Simulation summary

At the r2SCAN level, BaCuPS4 (I-4, #82) (remark: signs depend on the cell's orientation) shows a SHG coefficient d31 of -35.8 pm/V and a SHG coefficient d14 of -18.5 pm/V. At the HSE06 level, Pt3Sn (Fm-3m) shows an average volume per atom of 16.4 A^3/atom. As measured, Pt3Sn (Pm-3m) has a volume of 16.00 Å³/atom (diffraction). According to r2SCAN, Na3Bi2MnS6 (C2/m, #12) has a mean atoms-in-molecules (AIM) charge on Na of 0.86 e, a mean atoms-in-molecules (AIM) charge on Bi of 1.38 e, a mean atoms-in-molecules (AIM) charge on Mn of 1.38 e and a mean atoms-in-molecules (AIM) charge on S of -1.12 e. According to r²SCAN+rVV10 with HSE06 band edges, single-layer α-In2Se3 (octahedral In down) contacted by Ni(111) (remark: the sheet didn't stay whole; this method failed a lab check: a barrier's change between two contacts, against spectra) has an n-type Schottky barrier height of -0.292 eV and a p-type Schottky barrier height of 1.829 eV. According to r²SCAN shifted to the HSE06 gap, Sr2ScRuO6 (Fm-3m, #225) has a coefficient of direct absorption for 589 nm light of 0.00 per μm and an ideal solar conversion efficiency of a 0.5 micron thick PV cell without phonon-assisted absorption of 6.0 %. According to PBEsol, ordered Ir3In0.5Al0.5 (P4/mmm, #123) has a K_0 of 291 GPa. According to r2SCAN, Fe4Rh5Cu (P4/mmm, #123) has a K_0 of 214 GPa. At the r2SCAN level, CaY2In (P4/mmm, #123) shows a V_zz(Ca) of 0.59 ×10²¹ V/m², a η_Q(Ca) of 0.00, a magnitude of e²qQ/h at the Ca site of 0.581 MHz, a highest-frequency Ca NQR line of 0.124 MHz, a V_zz(Y) of -3.43 ×10²¹ V/m² and a η_Q(Y) of 0.24. According to r²SCAN+rVV10 with HSE06 band edges, the Cu_i defect in PdSeO3 (C2/m, #12) (remark: further charges may be stable) has a number of unpaired spins in charge state +1 of 0.00 and a number of unpaired spins in charge state 0 of 1. At the r2SCAN level, garnet-type Ca3Sc2Ge3O12 shows a centre of the most intense infrared absorption band of 683 1/cm, an intensity of the strongest IR band of 2849 km/mol, a total integrated IR intensity of 15370 km/mol and a highest polar longitudinal optical phonon frequency of 806 1/cm. According to r2SCAN, TaV4Fe5 (P4/mmm, #123) has a ratio of absorption cross-section to particle volume for a small sphere suspended in water at wavelengths of 400 to 700 nm of 11 μm²/μm³ and a ratio of absorption cross-section to particle volume for a small sphere suspended in water at wavelengths of 700 to 1350 nm of 5.5 μm²/μm³. According to HSE06 + spin-orbit coupling, holes in Ba2SrGa2As4 (C2/m) has a thermopower at 900 K for a doping level of 1e+18 cm⁻³ of -102 μV K⁻¹, a thermopower at 900 K for a doping level of 1e+19 cm⁻³ of 95 μV K⁻¹, a thermopower at 900 K for a doping level of 1e+20 cm⁻³ of 254 μV K⁻¹ and a thermopower at 900 K for a doping level of 1e+21 cm⁻³ of 94 μV K⁻¹. At the r2SCAN level, Pt3Te26 (C2/m, #12) (wavelength: 633, thickness: 10) shows a b* value of -1, a chroma C* of 1, a solar absorption efficiency of a flat surface of 42 %, a luminous transmittance in daylight (10 nm film) of 22 %, a spectral bandwidth of optical hyperbolicity of 0.00 eV and an absolute reflectance anisotropy between polarizations at 633 nm of 36 points. According to r²SCAN with HSE06 band edges, the Si_As defect in LaAs2 (Cc, #9) (under growth conditions most conducive to the defect, on the 4a site at (0.32, 0.37, 0.97)) has a formation energy (E_F = E_g/2) of 1.39 eV. According to r2SCAN, ordered Sr0.75Ca0.25O (Cmmm, #65) has a hole effective mass m_h* harmonically averaged over directions of 0.906 mₑ. According to HSE06, C6H18Cl2N6Pt (P21/c, #14) has a theoretical E_g^dir of 4.33 eV, a theoretical band-gap energy (incl. SOC) of 4.25 eV and a theoretical E_g^dir (with SOC) of 4.29 eV. According to r2SCAN, Pb4CdF10 (R-3m, #166) has a mean atoms-in-molecules (AIM) charge on Pb of 1.62 e, a mean atoms-in-molecules (AIM) charge on Cd of 1.53 e and a mean atoms-in-molecules (AIM) charge on F of -0.80 e. According to r2SCAN, Ca3BiO6 (R-3, #148) has a ρ × λ (worst axis) of 50.1 ×10⁻¹⁶ Ω m² and a transport spin polarization of -100 %. According to r2SCAN, Sc3Co2Cu (P4/mmm, #123) has a formation energy of -0.30 eV/atom. According to PBEsol, Ru4Zn2GaGe (P4/mmm) has a formation energy of -0.13 eV/atom. At the r2SCAN level, TaMn12 (Fmm2, #42) shows a ħω_p of 1.71 eV, a root mean square (RMS) electron velocity on the Fermi surface of 1.52 ×10⁵ m/s, a product of resistivity and mean free path of 28.1 ×10⁻¹⁶ Ω m², an ω_p,min of 1.12 eV, a max. plasma freq. of 2.09 eV and an electrical resistivity times electron mean free path (ρ·λ) for transport along the best axis of 18.8 ×10⁻¹⁶ Ω m². At the r2SCAN level, the (11-20) facet of Cu3VTe3Se (R3m, #160) (terminated by a half layer of Cu2Te2, with CuVTeSe beneath) shows an E_CBM − E_SS (lowest unoccupied surface state) of 0.11 eV and a mean of the two principal surface stresses (tension positive) of 0.1 N/m. According to r²SCAN+U, ZrMoO4 (I41/amd, #141) has a bulk/shear modulus ratio of 1.92, a longitudinal acoustic velocity of 8.33 km s⁻¹, a shear sound velocity of 4.62 km s⁻¹, an average sound speed v_avg of 5.14 km s⁻¹, a Debye temperature (Θ_D) of 699 K and a minimum lattice thermal conductivity of 2.0 W/(m K). At the r²SCAN+rVV10 level, RbHgSb (P63/mmc, #194) shows a magnitude of e²qQ/h at the Sb site of 451 MHz and a highest-frequency Sb NQR line of 135 MHz. According to r²SCAN+rVV10, the α-Ga(001)/hexagonal Dy(10-10) interface has an interface separation energy of 2.62 J m-2, a shortest interatomic distance across the interface of 2.85 Å and a contact potential difference Φ(film) − Φ(substrate) of 0.732 eV. According to WC, Mg5ZnSe6 (Cm) has a theoretical bandgap of 2.23 eV. At the SCAN level, Nb2MoO8 (Cmm2, #35) (+3% biaxial strain in (001), no Poisson relaxation) shows an electron effective mass of 2.54 mₑ. At the r2SCAN level, Zn6Ga8Sn (R-3, #148) shows a mean atoms-in-molecules (AIM) charge on Zn of 0.05 e, a mean atoms-in-molecules (AIM) charge on Ga of -0.06 e and a mean atoms-in-molecules (AIM) charge on Sn of 0.18 e. At the r²SCAN+rVV10 with HSE06 band edges level, Pna21 MgSiN2(100) on I-42d CuInSe2(110), fit 2 shows a valence band offset E_v(film) − E_v(substrate) of -1.51 eV and a conduction band offset E_c(film) − E_c(substrate) of 3.33 eV. At the r²SCAN+rVV10 level, ZrO2 (Pca21, #29) shows an average volume per atom of 11.3 A^3/atom. When ZrO2 (Pca21) is measured, the volume is 11.28 Å³/atom (diffraction). At the r2SCAN level, Ni4AgIn (F-43m, #216) shows a ħω_p of 5.43 eV, a root mean square (RMS) electron velocity on the Fermi surface of 4.25 ×10⁵ m/s, a product of resistivity and mean free path of 8.11 ×10⁻¹⁶ Ω m² and a transport spin polarization of 34 %. At the r2SCAN level, Y4Ni6Al23 (C2/m, #12) shows a 4d orbital population per Y atom (occupied states) of 2.4, an occupied Y 4d band centre relative to E_F of -2.50 eV, a 3d orbital population per Ni atom (occupied states) of 8.9, an occupied Ni 3d band centre relative to E_F of -2.79 eV, a 3p orbital population per Al atom (occupied states) of 2.2 and an occupied Al 3p band centre relative to E_F of -3.85 eV.